Calculated properties

Crystal, Symmetry, System, Theory, Remark, Result, experimental value
C15 TaV2, Fd-3m, +3% biaxial strain in the (001) plane, PET-OMAD-S (machine-learned potential), -, elastic strain energy 16.86 meV per atom; average in-plane stress (tensile positive) 5.995 GPa, -
wurtzite LiI, -, -, r2SCAN+rVV10, -, dimensionless Fröhlich parameter α (electrons) 1.23; Fröhlich polaron binding energy for electrons 52.4 meV; Fröhlich coupling constant for holes 2.56; Fröhlich polaron binding energy for holes 111.3 meV; average energy of the polar LO modes 42 meV; ε_static (polaron model input) 4.8, -
PdSnS, "P2₁3, no. 198", -, DFT-HSE06, -, theoretical Eg (direct) 0.70 eV, -
β-Sn, I41/amd, -2.4% biaxial strain in the (001) plane, DFT-PBEsol, -, ab-plane ρ × λ 8.062 10⁻¹⁶ Ω m²; ρλ product along [001] 9.467 10⁻¹⁶ Ω m²; elastic strain energy 13.57 meV per atom; average in-plane stress (tensile positive) -3.535 GPa, -
CaPbHgO4, P2/m, -, DFT-r2SCAN, -, ρ_calc 8.68 g/cm³; signed distance to the hull of all other phases (positive above) 37 meV per atom; crystal binding energy relative to isolated atoms 3.87 eV atom⁻¹, -
ordered Sn₀.₅Ge₀.₅O₂, "Cmmm, no. 65", -, DFT-PBEsol, doubtful, static relative permittivity 14, -
MnSnN₂, "Pna2₁, no. 33", -, DFT-r2SCAN, -, ρ_calc 5.96 g/cm³; signed distance to the hull of all other phases (positive above) 128 meV per atom; crystal binding energy relative to isolated atoms 4.19 eV atom⁻¹, -
chalcopyrite-type LiPN₂, -, pressure: 5 GPa, DFT-r2SCAN, -, cell volume per atom 9 A^3/atom, LiPN2 (I-42d) at ambient pressure: volume = 9.31 Å³/atom (diffraction)
YScB₄C₄, "P4/m, no. 83", -, anisotropic Eliashberg theory in r2SCAN, -, anisotropic Migdal–Eliashberg critical temperature Tc calculated with r²SCAN 2.8 K, -
MgSnN₂, "R-3m, no. 166", -, "r2SCAN, averaged at 300 K", -, direction-averaged hole mass 1.129 m_e, -
Na₂GeO₃, "Cmc2₁, no. 36", -, r2SCAN+rVV10, -, theoretical bandgap 3.8 eV, -
LuYC₂OBr₂, "Cm, no. 8", nonmagnetic calculation, r2SCAN+rVV10, -, cell volume per atom 20 A^3/atom, -